Computed values

crystal & space group & system & theory & remark & result & observed \\
\hline
trigonal Ta2C (10-10) deposited on columbite-type MgNb2O6 (110) & - & - & r2SCAN+rVV10 & this method failed a lab check: work of separation & ideal work of separation 2.71 J/m2 & - \\
cubic Ni2TiO4 (nickel orthotitanate) & Fd-3m & - & r2SCAN+U & - & net spin moment 0.57 μB/atom & - \\
monoclinic In2Te2Se & Cc & - & DD-r2SCANH with spin-orbit coupling & - & theoretical VBM–CBM gap 1.74 eV & - \\
tetragonal InSe (indium monoselenide) & I4/mmm & n-type conduction & r2SCAN+SOC & The undoped crystal's own electrons and holes change the coefficient by 10 μV/K or more up to 10²⁰ per cm³ at 300 K, up to 10²⁰ at 600 K and up to 10²⁰ at 900 K, and the second set's often at heavier doping and lower temperature too. Those values hang on the overlap, and on giving electrons and holes the same relaxation time. r2SCAN can close a real gap. HSE06 gives these bands a gap of 0.13 eV & maximum S²σ/τ at 300 K 8.8 ×10¹⁰ W/(m K² s); maximum S²σ/τ at 600 K 25 ×10¹⁰ W/(m K² s); maximum S²σ/τ at 900 K 43 ×10¹⁰ W/(m K² s) & - \\
monoclinic C7H7NO6Zn & C2/c & - & r2SCAN+rVV10 & - & E above hull 139 meV/atom; energy of cohesion 4.97 eV/atom; mass density 2.21 g cm⁻³ & - \\
monoclinic scandium hafnium nitride Sc5Hf6N12 & C2/m & - & r²SCAN & - & shear modulus 164 GPa; Young modulus 395 GPa & - \\
monoclinic Bi2AlS4Cl & C2/m & - & HSE06 & - & theoretical Eg (direct) 2.731 eV & - \\
orthorhombic intermetallic Sr2RhIrIn4 & Amm2 & - & r²SCAN & - & elastic stiffness C11 101 GPa; elastic stiffness C12 75.6 GPa; elastic stiffness C13 33.1 GPa; elastic stiffness C22 97.8 GPa; elastic stiffness C23 37.1 GPa; elastic stiffness C33 67.6 GPa & - \\
rhombohedral intermetallic Zr2FeAl3 & R-3m & neutral Al on the Zr site, 24 atoms/cell & PBEsol+DMFT & - & long-time d-shell moment in the paramagnet (maximum over sites) 1.444 Bohr magnetons; max. instantaneous d moment 2.162 Bohr magnetons & - \\
polar orthorhombic hafnium oxide & Pca2_1 & Hf vacancy neighboring Hf-site Ti & r²SCAN & Ti_Hf–v_Hf can rearrange into a lower defect; v_Hf can rearrange into a lower defect & pairing energy (positive means attraction) for Ti_Hf⁰ + V_Hf²⁻ → (Ti_Hf-V_Hf)²⁻ 0.46 eV & - \\
triclinic copper gallium tungsten oxide Cu8Ga7WO16 & P1 & - & r²SCAN & - & bulk modulus B 109 GPa & - \\
hexagonal zirconium gallium oxide Zr5Ga3O & P6_3/mcm & - & r²SCAN & - & superconducting Tc (mu* = 0.10) 7.3 K; superconducting Tc (mu* = 0.16) 4.4 K & - \\
Sr2Mg16In & R3m & - & r²SCAN & - & plasma energy 3.38 eV; Fermi velocity vF (rms) 5.30 ×10⁵ m/s; product of resistivity and mean free path 24.4 ×10⁻¹⁶ Ω m²; minimum plasma frequency 3.30 eV; plasma frequency along the direction where it is highest 3.54 eV; product of resistivity and electron mean free path along the most favourable axis 21.7 ×10⁻¹⁶ Ω m² & - \\
tetragonal intermetallic LaMg4Ir2 & P4_2/mnm & - & r²SCAN & - & E_form -0.44 eV/atom & - \\
triclinic calcium osmium nitride Ca4OsN4 & P-1 & - & r²SCAN & - & shear modulus 52 GPa; Young modulus 132 GPa & - \\
orthorhombic lanthanum zinc tin sulfide La2ZnSnS5 & Cmc2_1 & - & r²SCAN & - & NN Zn–S separation 2.33 Å; NN Sn–S separation 2.76 Å; NN La–S separation 2.93 Å & - \\
cubic intermetallic Cu2NiSn & Fm-3m & - & vdW-DF2 & - & volume 15.6 Å³/atom & volume = 13.26 Å³/atom (diffraction) \\
orthorhombic Ba5Sb4 (100) grown on cubic Xe (100), fit 2 & - & - & r2SCAN+rVV10 with HSE06 band edges & - & hole barrier from Ba5Sb4 into Xe 3.98 eV; electron barrier from Xe into Ba5Sb4 -2.28 eV & - \\
trigonal ordered In0.25Al0.75Sb0.5P0.5 & P3m1 & +1% uniaxial strain parallel to [1-100] & HSE06 & - & lowest optical-branch frequency at the BZ center (negative for an imaginary mode) 42.97 cm^-1 & - \\
Pm-3m LaMg(110) on R-3c LaAlO3(10-14) & - & - & r2SCAN+rVV10 & - & shortest distance across the interface 2.09 Å; interfacial dipole energy 0.09 eV & - \\
cubic intermetallic Ta6RhAu & Pm-3 & - & r²SCAN & - & plasma energy 3.18 eV; Fermi velocity vF (rms) 3.01 ×10⁵ m/s; product of resistivity and mean free path 17.1 ×10⁻¹⁶ Ω m² & - \\
plattnerite (lead dioxide) & - & -1.5% uniaxial strain parallel to [100] & LDA & doubtful: the cells may differ in a second way, such as a distortion that only some of them made, so their differences needn't come from the stated change & theoretical VBM–CBM gap 0.27 eV & unstrained PbO2 (β, P42/mnm): optical gap = 1.7 eV \\
hexagonal cesium potassium nickel arsenide Cs2K3NiAs2 & P6_3/mmc & - & r2SCAN+rVV10 & - & net spin moment 0.00 μB/atom & - \\
monoclinic PdSe2O5 & C2/c & O-site N, 8f site at (0.13, 0.23, 0.51) & r2SCAN+rVV10 with HSE06 band edges & - & ZPL for capture of a valence-band hole (initial charge state -1) 1.52 eV; reorganization energy for hole capture by the q = -1 defect 0.40 eV; average phonon energy for hole capture in charge state -1 49 meV; lower-bound estimate of the Huang–Rhys parameter S for hole trapping in charge state -1 8.2; classical energy barrier for hole capture by multiphonon emission at charge -1 0.79 eV; Eem (radiative h⁺ capture, initial charge -1) 1.12 eV & - \\